When a (101)-oriented surface of Ag2GaAlTe4 (space group I-4) is calculated with DFT-r2SCAN, the surface energy is 0.30 J/m².
When ScNb2O6 (space group P21/c) is calculated with DFT-r2SCAN, the net moment is 0.10 μB per atom.
When Ba3Mg2Bi4 (space group C2/m) is calculated with r2SCAN+rVV10, the states at Fermi level with spin-orbit coupling is 0.12 per eV per atom.
When vanadium(III) fluoride (space group R-3c) is calculated with r2SCAN+U, the volume is 12.6 Å³ per atom. As measured, it has a volume of 12.95 Å³/atom (diffraction).
We ran r2SCAN+rVV10 on a V2AlC(0001)/rhombohedral GeTe(11-20) stack (remark: this method failed a lab check: work of separation) and found that its work of separation is 3.09 J/m².
We ran r2SCAN+D4 on Ag3CuS2 (space group I41/a) (+1.6% biaxial strain in the (001) plane) (remark: doubtful) and found that its hole mass (harmonic mean over directions) is 0.715 m_e.
When Mg vacancy in MgP2 (space group P43212) is calculated with r2SCAN with HSE06 band edges (remark: further charges may be stable), the transition level above valence band (0/-1) is 0.83 eV, the transition level below conduction band (0/-1) is 1.32 eV, the transition level above valence band (-1/-2) is 1.30 eV and the transition level below conduction band (-1/-2) is 0.85 eV.
When the V_{Pt}⁰ defect (site 2 of 3) in Pt5PdZn2 (space group Pbam) (32 atoms/cell) is calculated with DFT-r2SCAN, the density of states within about 0.4 eV of the Fermi level is 0.755 states/eV per atom.
We ran HSEsol on L12 Fe3Ge and found that its density of states within about 0.4 eV of the Fermi level is 0.314 states/eV per atom, its spin polarisation near the Fermi level is -17.07 % and its largest spin moment on one atom is 2.931 μB. As measured, it has an ordered moment of 2.2 μB (for Fe, magnetization and Mossbauer spectroscopy).
When ScAuGe (space group P63mc) is calculated with DFT-r2SCAN, the nearest neighbours (Au–Ge) is 2.60 Å and the nearest neighbours (Sc–Au) is 2.84 Å.
When a (110)-oriented surface of HoCu4Cd (space group F-43m) (terminated by HoCu2Cd over 2 Cu and, on the other side, terminated by 2 Cu over HoCu2Cd) is calculated with DFT-r2SCAN, the mean surface energy is 1.62 J/m² and the mean tensile surface stress averaged over directions is 1.0 N/m.
We ran HSE06 + spin-orbit coupling on valence-band holes in BaP8 (space group P-1) and found that its Seebeck coefficient at 900 K (doping 1e+18 per cm³) is 669 μV/K, its Seebeck coefficient at 900 K (doping 1e+19 per cm³) is 472 μV/K, its Seebeck coefficient at 900 K (doping 1e+20 per cm³) is 275 μV/K and its Seebeck coefficient at 900 K (doping 1e+21 per cm³) is 85 μV/K.
When a (11-20)-oriented surface of La5NdAl6O18 (space group P321) is calculated with DFT-r2SCAN, the surface energy is 1.59 J/m².
We ran HSE06 + spin-orbit coupling on valence-band holes in Ag2CdSiTe2Se2 (space group C2) and found that its highest power factor over relaxation time (with a coefficient of at least 100 microvolt per K, 300 K) is 14 ×10¹⁰ W/(m K² s).
We ran HSE06 + spin-orbit coupling on the interface of In0.0625Al0.9375As0.6875P0.3125 with AlAs0.8125P0.1875, pseudomorphic on GaAs(001) and found that its electron barrier from the first layer into the second is -0.007 eV, its hole barrier from the first layer into the second is 0.007 eV, its calculated first layer's gap is 1.959 eV and its calculated second layer's gap is 1.959 eV.
When Sr2Pd3Al4Si (space group P-4m2) is calculated with DFT-r2SCAN, the field gradient Vzz (Sr) is 2.78 ×10²¹ V/m², the field gradient's asymmetry (Sr) is 0.87, the quadrupole coupling size (Sr) is 20.5 MHz, the highest NQR line (Sr) is 3.19 MHz, the field gradient Vzz (Si) is -4.19 ×10²¹ V/m² and the field gradient's asymmetry (Si) is 0.00.
We ran DFT-r2SCAN on Mg2SnN (space group P63/mmc) and found that its shear modulus is 27.7 GPa, its Young's modulus is 73.8 GPa, its Poisson ratio is 0.33, its density is 4.46 g/cm³, its hydrostatic bulk modulus is 70.3 GPa and its universal anisotropy index is 6.8.
When SnGeSe (space group P4/nmm) is calculated with WC, the calculated band gap is 0.00 eV.
When KBr2F (space group P4/mmm) is calculated with r2SCAN+rVV10, the field gradient Vzz (K) is 2.74 ×10²¹ V/m², the field gradient's asymmetry (K) is 0.00, the quadrupole coupling size (K) is 4.00 MHz, the highest NQR line (K) is 2.00 MHz, the field gradient Vzz (Br) is 100 ×10²¹ V/m² and the field gradient's asymmetry (Br) is 0.00.
We ran DFT-r2SCAN on the Cd_{In} defect (site 2 of 2) in SrLa5In4 (space group P4/mmm) (substituted fraction x = 1/16) and found that its substitution energy is 0.45 eV.
We ran r2SCAN+rVV10 shifted to the HSE06 gap on Cs2ZnZrS4 (space group Fddd) and found that its onset of direct absorption at 1 per μm is 4.34 eV, its calculated onset above band gap is 0.27 eV, its onset of direct absorption at 10 per μm is 4.44 eV, its direct absorption at 589 nm is 0.00 per μm and its efficiency of an ideal solar cell 0.5 μm thick by direct absorption is 0.0 %.
We ran PET-MAD-S 1.6 (machine-learned potential) on AuPd4 (space group I4/mmm) and found that its lowest optical phonon at the zone centre (negative if imaginary) is 95.04 cm⁻¹.
We ran HISS+SOC on a (0001)-oriented surface of hexagonal potassium bismuthide (space group P63/mmc) (thickness t = 16.3 Å) and found that its surface ionization energy is 2.26 eV.
We ran DFT-HSE06 on Tl4Se5Te (space group I4/m) (pressurized to 2 GPa) and found that its calculated band gap is 0.00 eV.
When the C_{N}⁰ defect in Rb2HgC4N4 (space group I41/amd) (44 atoms/cell) is calculated with DD-r2SCANH, the calculated gap between filled and empty levels is 5.612 eV, the net spin moment of the cell is 1 μB and the largest spin moment on one atom is 0.177 μB.
We ran r2SCAN + spin-orbit coupling on electron carriers in Ba3CaO4 (space group Amm2) and found that its Seebeck coefficient at 300 K (doping 1e+18 per cm³) is -469 μV/K, its Seebeck coefficient at 300 K (doping 1e+19 per cm³) is -275 μV/K, its Seebeck coefficient at 300 K (doping 1e+20 per cm³) is -112 μV/K and its Seebeck coefficient at 300 K (doping 1e+21 per cm³) is -49 μV/K.
When ZrRuAl (space group Cmcm) is calculated with r2SCAN+SOC, the energy of formation is -0.69 eV per atom.
We ran DFT-HSE06 on Pt on Si's site in amorphous Si2N2O (remark: this method missed its lab check in oxides; a learned potential made the glass) and found that its standard deviation over sites of the vertical level above valence band (charge 0 to -1) is 0.47 eV, its standard deviation over sites of the vertical level above valence band (charge -1 to 0) is 0.24 eV, its standard deviation over sites of the vertical level above valence band (charge -1 to -2) is 0.31 eV and its standard deviation over sites of the vertical level above valence band (charge -2 to -1) is 0.65 eV.
We ran DFT-r2SCAN on α'-Sr2SiO4 (space group Pnma) and found that its bulk modulus is 87 GPa.
We ran r2SCAN + spin-orbit coupling on holes in LaSc(BO3)2 (space group R-3) and found that its Seebeck coefficient at 600 K (doping 1e+18 per cm³) is 815 μV/K, its Seebeck coefficient at 600 K (doping 1e+19 per cm³) is 616 μV/K, its Seebeck coefficient at 600 K (doping 1e+20 per cm³) is 419 μV/K and its Seebeck coefficient at 600 K (doping 1e+21 per cm³) is 224 μV/K.
When a randomly mixed alloy of SrHf0.75Zr0.25O3 (space group I4/mcm) is calculated with DFT-r2SCAN (remark: The cell didn't keep the structure that is given, since the atoms of one kind of site moved 0.34 Å together, so its values are those of a distorted form), the mixing energy is -3.7 meV/atom, the interaction parameter is -0.098 eV per shared site, the density is 7.06 g/cm³ and the volume above Vegard's law is 0.0 %.
When BaFeTe3 (space group P21/c) is calculated with DFT-r2SCAN, the largest atomic moment is 3.18 μB, the magnetisation is 0.00 T and the lead of parallel spins over the best other order is -80 meV per magnetic atom.